Computed values

| crystal | space group | theory | remark | result | measured |
|---|---|---|---|---|---|
| orthorhombic perovskite lanthanum gallate | - | r²SCAN | - | ε_s 27.1 | static permittivity = 27 (by microwave measurement, on a polycrystal) |
| Al1 Au1 Ti1 | P6̄m2 | rev-vdW-DF2 | doubtful: it includes the strain energy of another functional's geometry | heat of formation -0.50 eV/atom | - |